Nb2VB6 [R-3m] | PET-OMAD-S (machine-learned potential) | average linear thermal expansion coefficient at 300 K: 6.067 10⁻⁶/K | average Grüneisen parameter at 300 K: 1.425 | heat capacity at constant pressure (300 K): 146.88 J/(mol K) | entropy S at T = 298.15 K: 115.56 J/(mol K)
La1 Nb2 O8 Y1 [C2] | GGA-PBEsol | average linear thermal expansion coefficient at 300 K: 9.445 10⁻⁶/K | average Grüneisen parameter at 300 K: 1.584 | heat capacity at constant pressure (300 K): 234.5 J/(mol K) | entropy S at T = 298.15 K: 236.4 J/(mol K)
Sc2NiPdSb2 [P-4m2] | PET-OMAD-S (machine-learned potential) | average linear thermal expansion coefficient at 300 K: 10.03 10⁻⁶/K | average Grüneisen parameter at 300 K: 1.579 | heat capacity at constant pressure (300 K): 143.04 J/(mol K) | entropy S at T = 298.15 K: 196.02 J/(mol K)
Cu1 Ir1 [P4/mmm] | PET-OMAD-S (machine-learned potential) | average linear thermal expansion coefficient at 300 K: 12.67 10⁻⁶/K | average Grüneisen parameter at 300 K: 2.835 | heat capacity at constant pressure (300 K): 49.12 J/(mol K) | entropy S at T = 298.15 K: 73.22 J/(mol K)
Cd1 Hg1 S2 [P-4m2] | PET-OMAD-S (machine-learned potential) | average linear thermal expansion coefficient at 300 K: 3.488 10⁻⁶/K | average Grüneisen parameter at 300 K: 0.401 | heat capacity at constant pressure (300 K): 93.48 J/(mol K) | entropy S at T = 298.15 K: 161.28 J/(mol K)
Be2TeSe [P-4m2] | PET-OMAD-S (machine-learned potential) | average linear thermal expansion coefficient at 300 K: 7.737 10⁻⁶/K | average Grüneisen parameter at 300 K: 0.896 | heat capacity at constant pressure (300 K): 81.60 J/(mol K) | entropy S at T = 298.15 K: 98.20 J/(mol K)
Hg4 S3 Se1 [P-43m] | GGA-PBEsol | average linear thermal expansion coefficient at 300 K: 2.697 10⁻⁶/K | average Grüneisen parameter at 300 K: 0.314 | heat capacity at constant pressure (300 K): 189.76 J/(mol K) | entropy S at T = 298.15 K: 363.20 J/(mol K)
C2 In1 Sc6 Sn1 [Fm-3m] | GGA-PBEsol | average linear thermal expansion coefficient at 300 K: 7.962 10⁻⁶/K | average Grüneisen parameter at 300 K: 1.288 | heat capacity at constant pressure (300 K): 220.0 J/(mol K) | entropy S at T = 298.15 K: 257.4 J/(mol K)
halite (NaCl) | GGA-PBEsol | average linear thermal expansion coefficient at 300 K: 37.34 10⁻⁶/K | average Grüneisen parameter at 300 K: 1.642 | heat capacity at constant pressure (300 K): 50.42 J/(mol K) | entropy S at T = 298.15 K: 71.50 J/(mol K) [observed: linear thermal expansion coefficient 40.4 10⁻⁶/K (rock salt, 313 K), Grüneisen parameter 1.63 (298 K, from measured expansion, compressibility, heat capacity), heat capacity 50.5 J/(mol K) (halite, 300 K), standard entropy 17.2 cal/(mol K) (298 K, heat capacity integration)]
MgO [Fm-3m] | GGA-PBEsol | average linear thermal expansion coefficient at 300 K: 10.73 10⁻⁶/K | average Grüneisen parameter at 300 K: 1.571 | heat capacity at constant pressure (300 K): 37.68 J/(mol K) | entropy S at T = 298.15 K: 27.38 J/(mol K) [observed: linear thermal expansion coefficient 10.5 10⁻⁶/K (300 K, handbook value), Grüneisen parameter 1.52 (295 K, from measured expansion), heat capacity 35.4 J/(mol K) (300 K), standard entropy 6.4 cal/(mol K) (298 K, low-temperature heat capacity)]
H1 Li1 [Fm-3m], at 20 GPa | PET-OMAD-S (machine-learned potential) | average linear thermal expansion coefficient at 300 K: -2.806 10⁻⁶/K | average Grüneisen parameter at 300 K: -0.428 | heat capacity at constant pressure (300 K): 18.888 J/(mol K) | entropy S at T = 298.15 K: 9.986 J/(mol K) [observed: H1 Li1 (Fm-3m) at ambient pressure: linear thermal expansion coefficient 35.2 10⁻⁶/K (298 K), heat capacity 27.9 J/(mol K) (298.15 K), standard entropy 20 J/(mol K) (298.15 K)]
CsCl-type IrAl | GGA-PBEsol | average linear thermal expansion coefficient at 300 K: 7.734 10⁻⁶/K | average Grüneisen parameter at 300 K: 2.062 | heat capacity at constant pressure (300 K): 45.44 J/(mol K) | entropy S at T = 298.15 K: 54.24 J/(mol K)